Computed values

| Formula | Space group | Case | Functional | Remark | Result | experimental value |
|---|---|---|---|---|---|---|
| HfTi3Ta4Cr4 | P2/m | - | SevenNet-0 (machine-learned potential) | - | V/N 15.9 Å³ per atom | - |
| VPd5Pt6 | Cmmm | - | r²SCAN | - | ε1 at 633 nm -25; imaginary relative permittivity (2nk) at 633 nm 29 | - |
| SrSe | R3m | - | PET-MAD-S 1.6 (machine-learned potential) | - | V/N 31.0 Å³ per atom | SrSe (Fm-3m): volume 30.23 Å³/atom (diffraction) |
| InGeTe2 | No. 166 | (21-34) surface plane | r2SCAN+rVV10 | - | workfunction 4.41 eV | - |
| Nd2Co2Ga intermetallic | No. 71 | (001) surface plane | r²SCAN | - | workfunction 2.03 eV | - |
| Sc3Mg3Pd2 intermetallic | No. 123 | - | r²SCAN | - | bulk elastic modulus 65 GPa | - |
| Sc10Ge3Bi3 | No. 189 | - | r²SCAN | - | calculated fundamental gap including spin–orbit effects 0.00 eV | - |
| Ta2Hf3Si3N | No. 193 | (10-10) surface plane | r²SCAN | - | γ_surf 2.35 J/m2 | - |
| Eu3NbO6 (europium niobium oxide) | No. 14 | - | r²SCAN | - | net spin moment 2.00 μ_B/atom | - |
| ordered Cd0.5Zn0.5O | No. 8 | - | r²SCAN | - | V/N 13.0 Å³ per atom | - |
| UCeH2I4 | No. 187 | - | r2SCAN+rVV10 | - | ΔHf -1.23 eV per atom | - |
| olivine lithium iron(II) arsenate | No. 62 | - | r2SCAN+U | - | single-crystal elastic constant C11 137 GPa; single-crystal elastic constant C12 62.1 GPa; single-crystal elastic constant C13 54.3 GPa; single-crystal elastic constant C22 177 GPa; single-crystal elastic constant C23 42.7 GPa; single-crystal elastic constant C33 176 GPa | - |
| NbCs3OS3 | No. 160 | - | r2SCAN+rVV10 | - | V/N 32.6 Å³ per atom | - |
| ordered Mg0.5Cd0.25Zn0.25Se | No. 121 | - | r2SCAN+rVV10 and r2SCAN | - | Fröhlich coupling constant α for electrons 0.569; stabilisation energy of the electron polaron 19 meV; effective mass of the electron polaron 0.19 m_0; hole Fröhlich coupling constant 1.36; E_bind of the hole polaron 45 meV; mean longitudinal optical phonon energy 33 meV | - |
| Y2CuTe | Cmcm | - | r²SCAN | - | phonon mean free path at 50% cumulative lattice thermal conductivity at 300 K (BTE, r2SCAN) 10.2 nm; four-phonon scattering fraction for heat-carrying modes at 300 K from the Boltzmann transport equation with r2SCAN 10.2 % | - |
| COSCl2 | P21/c | - | r2SCAN+rVV10 | - | effective electron mass at 18° to the [101] direction 1.1 m_0; electron effective mass along the b axis 2.9 m_0; effective electron mass at 8° to the [10−1] direction 5.1 m_0 | - |
| amorphous As49Sb16S22Se13 | - | - | r2SCAN+rVV10 | a learned potential made the glass | density 4.49 g cm⁻³ | - |
| Y5AsSe4 | Immm | - | r²SCAN | - | density of states at the Fermi level 0.45 per eV per atom | - |
| 2H-copper scandium oxide | No. 194 | evaluated at temperature T = 600 K | r²SCAN | - | κL along a 8.9 W m⁻¹ K⁻¹; κ_lat (b axis) 8.9 W m⁻¹ K⁻¹; lattice thermal conductivity κl in the c direction 14 W m⁻¹ K⁻¹ | - |
| Tl3Np3TiS8 (thallium neptunium titanium sulfide) | No. 166 | - | r2SCAN+rVV10 | - | magnetic moment at the Np site 3.50 μB; magnetic moment at the Ti site 0.42 μB | - |
| MgTiCu4 intermetallic | No. 65 | - | PBEsol | - | Debye temperature from elastic wave velocities 358.3 K | - |
| hexagonal SrCuAs(10-10)/cubic ZnSe2(100) interface | - | - | r2SCAN+rVV10 with HSE06 band edges | - | Ev(SrCuAs) - Ev(ZnSe2) 1.16 eV; Ec(SrCuAs) - Ec(ZnSe2) 0.03 eV | - |
| MgHfIrAl | F-43m | - | r²SCAN | signs depend on the cell's orientation | r41^ion -0.64 pm/V | - |
| Na3MnCr2Se6 (sodium manganese chromium selenide) | No. 12 | - | HSE06 | - | calculated E_gap 0.19 eV | - |
| Ca6Pt2N | P21/c | - | r²SCAN | - | density of states at the Fermi level 0.45 per eV per atom | - |
| perovskite rubidium calcium hydride | - | mobile electrons | HSE06+SOC | - | maximum PF/τ at 300 K 8.9 ×10¹⁰ W/(m K² s); maximum PF/τ at 600 K 25 ×10¹⁰ W/(m K² s); maximum PF/τ at 900 K 44 ×10¹⁰ W/(m K² s) | - |
| Fe6AlB2 (iron aluminum boride) | No. 71 | - | r²SCAN | - | single-crystal elastic constant C11 308 GPa; single-crystal elastic constant C12 137 GPa; single-crystal elastic constant C13 97.1 GPa; single-crystal elastic constant C22 244 GPa; single-crystal elastic constant C23 146 GPa; single-crystal elastic constant C33 314 GPa | - |
| Cs3Tl3SrI8 (cesium thallium strontium iodide) | No. 166 | - | r2SCAN+rVV10 | - | EFG tensor eigenvalue Vzz for Cs -5.02 ×10²¹ V/m²; Cs-site field-gradient asymmetry parameter 0.01; magnitude of the Cs quadrupole coupling constant 0.416 MHz; position of the highest-frequency peak in the cesium NQR spectrum 0.089 MHz; EFG tensor eigenvalue Vzz for Tl 2.68 ×10²¹ V/m²; Tl-site field-gradient asymmetry parameter 0.40 | - |
| Ta2FeB2 (tantalum iron boride) | No. 65 | - | r²SCAN | - | net spin moment 0.00 μ_B/atom | - |
| ScTiB4 (scandium titanium boride) | No. 71 | - | SevenNet-l3i5 (machine-learned potential) | - | Hill shear modulus 161.6 GPa; VRH Young's modulus 389.2 GPa; polycrystalline Poisson's ratio ν (Hill average) 0.204; aggregate compressional wave velocity VP 10.32 km/s; transverse sound velocity vt of the polycrystalline aggregate 6.290 km/s; Debye temperature from elastic wave velocities 986.4 K | Sc0.5Ti0.5B2 (alloy, P6/mmm): Debye temperature 1060 K (calorimetric) |
| Mg3VAu12 intermetallic | No. 123 | - | r²SCAN | - | modulus of the V atomic spin moment with SO coupling 2.70 μB | - |
| Sr2LaGa4 intermetallic | No. 71 | - | r²SCAN | - | interband part of Im ε(ω) at a photon energy of 3 eV 9.5; interband part of Im ε(ω) at a photon energy of 5 eV 7.0 | - |